DFT results

## NaPF6 in Fm-3m
GGA-PBE results
rigidity modulus: 9.1 GPa
Young's modulus: 24 GPa

## KThNbO5 in P4/nmm
r²SCAN results
crystal density: 5.24 g/cm^3
decomposition energy (negative if stable): 124 meV atom⁻¹
cohesive energy: 6.61 eV/atom

## LiAlSi2N4 in Pmn21
GGA-PBE results
crystal density: 3.07 g/cm^3
decomposition energy (negative if stable): 37 meV atom⁻¹
cohesive energy: 5.56 eV/atom

## Ga2AlP2As in Cm
vdW-DF results
hole eff. mass (directional harmonic avg.): 0.204 m_0

## GaAlAs2 in P-4m2, cell parameters taken from GaAlP2
PBE+D3(BJ) results
theoretical direct band gap: 1.338 eV

## Na4BeAs2 in R-3m
r²SCAN results
magnetization M: 0.0 μ_B/atom

## zinc-blende aluminium phosphide in F-43m, +1% (001) biaxial strain
GGA-PBEsol results
theoretical E_gap: 1.3 eV
measured: unstrained AlP (F-43m): band gap 2.5 eV

## MAX-phase Ti2AlN
r²SCAN results
room-temperature resistivity: 18 μΩ-cm
measured: resistivity 25 μΩ cm (ceramic)

## Li2YS2 in P6_3/mmc
r2SCAN+rVV10 results
remark: the magnetic order is undecided
site magnetic moment (max.): 0.29 μB
magnetization: 0.12 T
abs((N_↑ − N_↓)/(N_↑ + N_↓)) at EF: 58 %
E(lowest non-FM order) − E(FM): 1 meV per magnetic atom

## RbTlBi2S4 in C2
r²SCAN results
magnetization M: 0.0 μ_B/atom

## CaNiZnP2 in I-4m2, point defect Ag_{Ni}, site fraction 1/5
GGA-PBEsol results
lattice parameter along the a axis: 3.873 Å
c-axis lattice parameter: 10.74 Å
average distance from the dopant site to its 4 nearest neighbors: 2.567 Å
volumetric strain based on volume per atom: 3.953 %

## KFeO2 in P3121
r2SCAN+U results
site magnetic moment (max.): 3.66 μB
magnetization: 0.00 T
E(lowest non-FM order) − E(FM): -345 meV per magnetic atom
measured: KFeO2 (Pbca): ordered moment 3.91 μB (for Fe)

## NaCl-type PaAs
r²SCAN results
bulk elastic modulus: 123 GPa

## thallium calcium chloride in Pnma
r2SCAN+rVV10 results
mean atomic volume: 28 Å^3/atom

## LaHg2 in P6/mmm
GGA-PBEsol results
lowest optical-branch frequency at the BZ center (negative for an imaginary mode): 46.99 cm-1

## LiMg2InTe4 in Pc
r2SCAN+rVV10 results
E_f: -0.9 eV/atom

## Hg4CdO5 in C2
r2SCAN+rVV10, from the elastic constants results
compressional wave speed in the polycrystal: 2.80 km s⁻¹
S-wave velocity VS of the polycrystalline aggregate: 1.36 km s⁻¹
ΘD (elastic): 180 K

## yttrium fluoroselenide in Cmcm
r2SCAN+D4 results
crystal density: 4.99 g/cm^3
decomposition energy (negative if stable): 96 meV atom⁻¹

## Rb2(N3)Cl in I4/mmm
r²SCAN results
mean atomic volume: 24 Å^3/atom

## MgSc in Pm-3m, on the lattice of MgLa
r²SCAN results
remark: doubtful
electron-phonon coupling constant λ: 0.480

## InRe3Se4Br2 in P-1
HSE06 results
theoretical E_gap: 1.9 eV

## K3NaAu2P2 in Pm
r2SCAN+rVV10 results
frequency of the lowest Γ-point optical mode: 45 cm-1
highest zone-centre vibrational frequency including the LO shift: 337 cm-1

## Ag2CrSiO5 in P4/nmm
r²SCAN results
largest atomic spin magnetic moment: 2.580 μB

## Li4BrCl3 in Pm-3m
GGA-PBE results
bulk elastic modulus: 30 GPa